| compound | symmetry | case | functional | result | experimental value |
|---|---|---|---|---|---|
| Ca3Cu7Ga2 | R-3m | - | r²SCAN | n(Cu 3d) per atom summed over filled states 9.8; occupied Cu 3d band center relative to the Fermi level -3.23 eV; n(Ga 4s) per atom summed over filled states 1.4; occupied Ga 4s band center relative to the Fermi level -6.63 eV; n(Ga 4p) per atom summed over filled states 2.8; occupied Ga 4p band center relative to the Fermi level -3.38 eV | - |
| Hg0.1875Mg0.8125Se0.1875Te0.8125/CdTe interface, coherently strained to (001)-oriented CdTe | - | - | HSE06 + SOC | conduction-band offset (second layer minus the first layer) -0.230 eV; valence-band offset (first layer minus the second layer) -0.401 eV; calculated band gap E_g of the first layer 1.898 eV; calculated band gap E_g of the second layer 1.266 eV | - |
| ZnLa8Si2 | C2/m | - | r²SCAN | zinc electric field gradient (V_zz) -2.62 ×10²¹ V/m²; zinc electric field gradient (EFG) asymmetry parameter 0.24; magnitude of e²qQ/h at the Zn site 7.72 MHz; highest Zn NQR frequency 2.29 MHz; silicon electric field gradient (V_zz) 0.95 ×10²¹ V/m²; silicon electric field gradient (EFG) asymmetry parameter 0.89 | - |
| CaZn2P2 | P-3m1 | +4.5% uniaxial strain along [11-20] | PBEsol | lowest q = 0 optical phonon frequency ν_opt (minus sign if imaginary) 84.73 cm⁻¹; average κ_L at 300 K 5.615 W/m·K; phonon thermal conductivity perpendicular to the c-axis at 300 K 6.178 W/m·K; phonon thermal conductivity along the c-axis at 300 K 4.489 W/m·K; average κ_L at 300 K (isotopically pure) 5.773 W/m·K | unstrained CaZn2P2 (P-3m1): thermal conductivity = 3.3 W/(m K) (295 K, experimental lattice thermal conductivity) |
| C15H9BrClN2O3Re | P-1 | - | r2SCAN+rVV10 | conduction-band effective mass 8.10 mₑ | - |
| PdC2O4 | P21/c | lattice parameters set to NiC2O4 values | PBEsol+DMFT | largest lasting magnetic moment of any d shell in the paramagnetic regime 1.585 μB; maximum equal-time d-shell moment 1.695 μB | - |
| AlNb4C3 MAX phase | - | 600 K | r²SCAN | median group speed of heat-carrying modes in the direction of poorest heat conduction 1.6 km/s; median τ of heat-carrying phonons along the direction of lowest κ 12 ps | - |
| PbInYCl6 | P312 | - | r²SCAN | volume per atom 33.4 Å^3/atom | - |
| Pb4Na3CsCl12 | Im-3 | - | r2SCAN+rVV10 | lead electric field gradient (EFG) asymmetry parameter 0.00; chlorine electric field gradient (V_zz) 6.58 ×10²¹ V/m²; chlorine electric field gradient (EFG) asymmetry parameter 0.52; magnitude of e²qQ/h at the Cl site 13.0 MHz; highest Cl NQR frequency 6.78 MHz | - |
| CdI2-type HfSe2 | - | - | r2SCAN+rVV10 | elastic compliance sum S11 + S12 at 0 K 6.82 1/TPa; elastic compliance constant s13 at T = 0 K -1.57 1/TPa; elastic compliance constant s33 at T = 0 K 28.6 1/TPa | - |
| Al3Ga2Ca3 | P63/mmc | - | r²SCAN | average Bader charge of Ca 1.31 e; average Bader charge of Ga -1.86 e; average Bader charge of Al -0.07 e | - |
| LaCuNb2O7Cl | P4/mmm | - | r2SCAN+U | volume per atom 14.7 Å^3/atom | - |